Measured properties

Researchers measured YbIn4Ni (Cmcm, Z = 4, diffraction) and found that its unit-cell volume is 531.5 Å³, or 22.15 Å³ per atom.

When Mg2Ge (CaF2 type, Fm-3m, Z = 4, X-ray powder diffraction) is measured, the unit-cell volume is 257.4 Å³, or 21.45 Å³ per atom.

When Fe2Y (MgCu2 type, Fd-3m, 24 atoms per cell) is measured, the unit-cell volume is 397.9 Å³, or 16.58 Å³ per atom.

Researchers measured LaHg (Pm-3m, Z = 1) and found that its unit-cell volume is 56.49 Å³, or 28.25 Å³ per atom.

Researchers measured C5H6O2N2 (Ibam, Z = 8, 123 K, diffraction) and found that its unit-cell volume is 1077 Å³, or 8.98 Å³ per atom.

Researchers measured C12H6BrO3 (P-1, 44 atoms per cell, 200 K, diffraction) and found that its unit-cell volume is 508.7 Å³, or 11.56 Å³ per atom.

Researchers measured ZnFe2O4 (Fd-3m, Z = 8, diffraction) and found that its unit-cell volume is 582.2 Å³, or 10.40 Å³ per atom.

When Rb2Ga2B2O7 (P21/c, Z = 4, 297 K, diffraction) is measured, the unit-cell volume is 791.2 Å³, or 15.22 Å³ per atom.